First-principles data

crystal  space group  case  functional  remark  result  expt.
Ba3Gd4O9  R32  -  r2SCAN meta-GGA  -  ΔE_hull 33 meV/atom; cohesive energy per atom 6.34 eV atom⁻¹; crystallographic density Dx 6.94 g cm⁻³  -
C14H15ClN2OPd  P-1  -  r2SCAN+rVV10 shifted to the HSE06 gap  -  real part of the refractive index at 589 nm with the electric field 45° off the b axis 1.66; index of refraction at 589 nm for light polarized 36° from the c-axis 1.97; index of refraction at 46° to the a-axis for a wavelength of 589 nm 2.06  -
LiHCO3 (lithium hydrogen carbonate)  P-1  -  r2SCAN+rVV10  -  ΔE_hull 0.0 meV/atom; cohesive energy per atom 5.02 eV atom⁻¹; crystallographic density Dx 1.98 g cm⁻³  -
AgGeSb  P213  -  r2SCAN meta-GGA  -  cell volume per atom 23.0 Å3/atom  -
CeNaFr2I6  Fm-3m  -  r2SCAN+U  -  ΔE_hull 0.0 meV/atom; crystallographic density Dx 4.67 g cm⁻³  -
I-42d ZnGeAs2(100) on P-4m2 Si3Ge(110) [diamond structure (100)], fit 3  -  -  HSE06 hybrid DFT  not checked against measurements  valence-band edge of ZnGeAs2 above that of Si3Ge 0.30 eV; conduction-band edge of ZnGeAs2 above that of Si3Ge 0.51 eV  -
BiKTeO6  P312  -  r2SCAN meta-GGA  -  EFG Vzz (K) -1.54 ×10²¹ V/m²; quadrupole asymmetry parameter for potassium 0.00; magnitude of CQ(K) 2.25 MHz; max. NQR freq. (K) 1.12 MHz; EFG Vzz (Bi) 16.8 ×10²¹ V/m²; quadrupole asymmetry parameter for bismuth 0.00  -
PbO  Pnma  -2% biaxial strain in the (100) plane  r2SCANh  -  calculated energy gap 2.58 eV  unstrained PbO (tetragonal alpha-PbO, P4/nmm): band gap 1.9 eV (optical measurement)
Al4C2SeS  Pc  -  r2SCAN meta-GGA  -  net magnetic moment μ 0.00 Bohr magnetons per atom  -
V5MnCl12  C2/m  -  r2SCAN+U+rVV10  -  ΔE_hull 1 meV/atom; crystallographic density Dx 3.11 g cm⁻³  -
GaPd4La2Sb3  P-4m2  -  r2SCAN meta-GGA  -  electronic DOS at the Fermi energy 0.42 per eV per atom  -
Pb2AgYS4  P2/m  -  r2SCAN+rVV10+SOC  -  cell volume per atom 23.5 Å3/atom  -
rock-salt HgTe  Fm-3m  (100) surface, ending in HgTe over HgTe  r2SCAN+rVV10  -  work function Φ 5.01 eV  HgTe (F-43m): work function 5.9 eV
Sn2FeCaO6  P4_2/nmc  at 600 K  r2SCAN+U  -  force from third-order IFCs as % of that from second-order IFCs at classical thermal displacements 21; percent 4-phonon contribution to τ⁻¹ of heat-carrying phonons 32; coherence contribution to lattice thermal conductivity in percent 41  -
AlIn2NaCl6  P-3m1  -  r2SCAN+rVV10  -  distance between the nearest aluminum and chlorine atoms 2.33 Å; distance between the nearest sodium and chlorine atoms 2.73 Å; distance between the nearest indium and chlorine atoms 3.13 Å  -
SnCu6O8  Fm-3m  at 6 GPa  optB88-vdW  -  cell volume per atom 12.8 Å3/atom  -